orthorhombic Hf2ZrVN4 (space group Pmmm) by DFT-r2SCAN => electronic density of states near the Fermi level (within about 0.2 eV) 0.270 states/eV per atom, spin polarization near the Fermi level -4.98 %, maximum local spin moment 2.089 μ_B
orthorhombic Sm3Si2O8Cl (space group Pnma) by DFT-r2SCAN => ΔE(VB1–VB2) 0.00 eV
YOF (space group P21/c), holes by r²SCAN + SOC => S (600 K, doping 1e+18 cm⁻³) 835 uV/K, S (600 K, doping 1e+19 cm⁻³) 637 uV/K, S (600 K, doping 1e+20 cm⁻³) 438 uV/K, S (600 K, doping 1e+21 cm⁻³) 240 uV/K
hexagonal RbVBr3 (space group P63cm) by r²SCAN+U+rVV10 => calculated Eg 3.15 eV
zinc metagermanate ilmenite by DFT-r2SCAN => total magnetic moment per atom 0.00 μ_B/atom
monoclinic AgC5O3NH4S (space group C2) by r²SCAN+rVV10 => elastic modulus c44 7.3 GPa, elastic modulus c55 22.1 GPa, elastic modulus c66 3.0 GPa, elastic modulus c15 -34.5 GPa, elastic modulus c25 -9.0 GPa, elastic modulus c35 -8.1 GPa
rhombohedral GaS (gallium(II) sulfide) (space group R-3m), at 1 GPa by HSE06+D3 => calculated Eg 2.36 eV [expt.: GaS (3-layer polytype, R-3m): band gap = 2.55 eV (film, room-temperature photoluminescence)]
cubic Ca2Ta2O7 (calcium pyrotantalate) (space group Fd-3m), -3% uniaxial strain along [111] by r²SCAN+SOC => strain energy Es 10.62 meV atom⁻¹, uniaxial stress (tension positive) -8.771 GPa
Al6MoO12 (space group R-3) by DFT-PBEsol (remark: doubtful) => hole eff. mass (directional harmonic avg.) 0.989 m_0
BaPd4Sn2 (space group I4/mcm) by DFT-r2SCAN => number of electrons in occupied 5p states per Sn atom 2.8, centroid of the occupied Sn 5p PDOS (EF = 0) -3.12 eV
BaMnPtO6 (space group P312) by DFT-r2SCAN => total magnetic moment per atom 0.00 μ_B/atom
trigonal HfSnS3Te (space group P3m1), on the lattice of TiSnS3Te by r²SCAN+D3(BJ) (remark: without LO-TO splitting) => highest Γ-point phonon frequency 346 cm⁻¹